Calculations on La3RuAu (Pnma, orthorhombic) with r2SCAN yield a ρλ figure of merit along the worst transport axis of 39.7 ×10⁻¹⁶ Ω m². Calculations on the neutral radium vacancy in Ra2ZnBi2 (C2/c, monoclinic) (30-atom cell) with vdW-DF2 yield a calculated widest band gap in the vicinity of the Fermi level of 0.336 eV and a calculated HOMO-LUMO energy gap ΔE_HL of 0.000 eV. Calculations on Ba2Cu3O4F2 (I4/mmm) with r2SCAN+U yield a μ_0M_s of 0.073 T. With r2SCAN, we obtain for Ba5Sr12Ca (Cmmm, orthorhombic) a distance to the convex hull of 7 meV atom⁻¹, an atomisation energy per atom of 1.88 eV atom⁻¹ and a density of 2.80 g/cm3. Calculations on Sr6Mg7H26 (C2/m, monoclinic) with r2SCAN yield a formation enthalpy of -0.47 eV atom⁻¹. Calculations on EuOH (R-3m, rhombohedral) with LDA yield a highest spin moment of any atom of 6.108 μB. With r2SCAN, we obtain for Ba3ScSn2O9 (P-3m1, trigonal) a density of states at the Fermi level with spin-orbit coupling of 0.42 per eV per atom. With r2SCAN, we obtain for Sc2ZrIr3 (P4/mmm, tetragonal) a bare plasma frequency ω_pl of 4.94 eV, a √⟨v_F²⟩ of 6.32 ×10⁵ m/s, a λ × ρ_0 of 13.7 ×10⁻¹⁶ Ω m², a minimum plasma energy ħω_p of 3.22 eV, a highest plasma frequency ω_p in any direction of 7.25 eV and a ρ_0λ along the best axis of 7.05 ×10⁻¹⁶ Ω m². Calculations on Cr5Mn6Al (Cmmm, orthorhombic) with r2SCAN yield a μ_0M_s of 0.50 T and a degree of spin polarisation at the Fermi energy of -7 %. With r2SCAN, we obtain for NiCu4Zn15 (P4/mmm, tetragonal) a bare plasma frequency ω_pl of 7.95 eV, a √⟨v_F²⟩ of 12.0 ×10⁵ m/s, a λ × ρ_0 of 9.68 ×10⁻¹⁶ Ω m², a minimum plasma energy ħω_p of 7.74 eV, a highest plasma frequency ω_p in any direction of 8.06 eV and a ρ_0λ along the best axis of 9.39 ×10⁻¹⁶ Ω m². With r2SCAN+rVV10 with HSE06 band edges, we obtain for fluorine on the selenium site in NaDySe2 (R-3m, rhombohedral) (remark: 4f levels left out) a donor level (0/+) above E_v of 2.58 eV and a donor level (0/+) below E_c of 0.04 eV. Calculations on Sr2CdI6 (C2/m, monoclinic) with rVV10 yield an electron effective mass of 0.33 m_e. With r2SCAN, we obtain for hydrogen on the oxygen site in amorphous Al25Si12.5O62.5 (mean over sites, Fermi level at the valence band's top, against H2 molecules and O2 molecules) (remark: the same calculation in HSE06 failed its lab check; a learned potential made the glass) a formation energy of the +1 charge state of 2.81 eV, a formation energy of the 0 charge state of 6.91 eV and a formation energy of the -1 charge state of 10.35 eV. With r2SCAN, we obtain for MgGa4O7 (C2/c) (at 600 K) an ω at 50% κ_ph accumulation (100 nm grains) of 88 cm-1 and an ω at 90% κ_ph accumulation (100 nm grains) of 262 cm-1. With BEEF-vdW, we obtain for SrPt2Ag3 (P6/mmm, hexagonal) a C33 of 156.3 GPa, a C44 of 34.69 GPa, a Voigt-Reuss-Hill Poisson ratio ν_VRH of 0.319, an aggregate compressional wave velocity V_P of 3.467 km/s, a S-wave velocity of the polycrystalline material of 1.787 km/s and a Θ_D (elastic) of 214.6 K. With r2SCAN, we obtain for Y3Ge5 (Fdd2, orthorhombic) (at 600 K) a frequency below which phonons contribute 50% of κ_L of 38 cm-1 and a frequency below which phonons contribute 90% of κ_L of 139 cm-1. With HSE06, we obtain for C15H17NO3 (P21, monoclinic) a calculated E_gap of 5.31 eV. With r2SCAN+SOC, we obtain for p-type conduction in Li2O2 (lithium peroxide) (Pnma, orthorhombic) a thermoelectric power at 900 K and a carrier density of 1e+18 cm⁻³ of 816 μV K⁻¹, a thermoelectric power at 900 K and a carrier density of 1e+19 cm⁻³ of 618 μV K⁻¹, a thermoelectric power at 900 K and a carrier density of 1e+20 cm⁻³ of 420 μV K⁻¹ and a thermoelectric power at 900 K and a carrier density of 1e+21 cm⁻³ of 228 μV K⁻¹. Calculations on the Mo(110)/pseudobrookite-structured Ta3N5(011) interface with r2SCAN+rVV10 (remark: this method failed its lab check) yield a reversible work per unit area to separate the interface into two free surfaces of 2.58 J/m^2, a metal–substrate work of adhesion W_a (not exceeding 2σ_metal) of 2.58 J/m^2 and an equilibrium contact angle of 104 deg. With r2SCAN+rVV10, we obtain for Ge3Bi2Se2Te4 (R3m, rhombohedral) a density of 6.863 g/cm3, a mean nearest-neighbour (NN) spacing of 2.872 angstrom, a unit-cell parameter a of 4.155 angstrom, a c-axis lattice parameter of 63.33 angstrom and a ⟨d⟩ from the Bi site to its 6 NNs of 3.134 angstrom. Calculations on NaTl2TiF6 (I4/mmm, tetragonal) with r2SCAN+U yield a nearest-neighbour Ti–F distance of 1.93 angstrom, a nearest-neighbour Na–F distance of 2.26 angstrom and a nearest-neighbour Tl–F distance of 3.00 angstrom. Calculations on CuCrW2O8 (C2/c, monoclinic) with r2SCAN+U yield an electron effective mass of 3.20 m_e. Calculations on Ti3Pd4Al2 (C2/m, monoclinic) with r2SCAN yield a Ti 3d PDOS at E_F (states/eV/Ti atom) of 0.88, a Pd 4d PDOS at E_F (states/eV/Pd atom) of 0.27 and an Al 3p PDOS at E_F (states/eV/Al atom) of 0.33. Calculations on Mn2Rh3Bi (P4/nmm) with r2SCAN yield a net magnetization of 1.67 Bohr magnetons per atom. With r2SCAN, we obtain for RbInTe2 (I4/mcm, tetragonal) an average volume per atom of 37.4 Å³ per atom. Calculations on CuAlGeSiN4 (Pc, monoclinic) with r2SCAN+rVV10 with the gap of HSE06, with independent particles yield a max. principal optical refractive index extrapolated to zero photon energy of 2.20 and a single-oscillator energy E_0 of 8.8 eV. With HSE06+SOC, we obtain for electrons in Ag2IF·H2O (P21) a thermoelectric power at 900 K and a carrier density of 1e+18 cm⁻³ of -479 μV K⁻¹, a thermoelectric power at 900 K and a carrier density of 1e+19 cm⁻³ of -285 μV K⁻¹ and a thermoelectric power at 900 K and a carrier density of 1e+20 cm⁻³ of -117 μV K⁻¹. With HSE06, we obtain for LiNbO3 (LN) (P21/c, monoclinic) a calculated minimum direct band gap of 4.95 eV and a calculated band gap including spin-orbit coupling of 4.89 eV. In experiments on LiNbO3 (R3c), the smallest direct gap is 4.12 eV (optical absorption) and the optical gap is 3.8 eV (single crystal, onset of fundamental absorption, approximate). Calculations on Al2SbSe4 (P4/nnc, tetragonal) with HSE06 yield a calculated minimum direct band gap of 2.76 eV, a calculated band gap including spin-orbit coupling of 2.52 eV and a calculated minimum direct band gap with spin-orbit coupling of 2.59 eV. Calculations on nickel at an interstitial site in amorphous Nb28.57O71.43 (mean over sites) with HSE06 (remark: this method missed its lab check; a learned potential made the glass; only 2 of 6 sites gave a value) yield a vertical level position in the gap measured from E_V, charge change 0 to +1 of 2.69 eV and a vertical charge transition level below the CBM, charge 0 to +1 of 1.58 eV. Calculations on C10H9NO (P21, monoclinic) with r2SCAN+rVV10 yield an electron effective mass of 3.60 m_e. Calculations on Fe8Co2Ni (C2/m) with r2SCAN yield a ρλ figure of merit along the worst transport axis of 11.3 ×10⁻¹⁶ Ω m² and a current spin polarisation P of 75 %.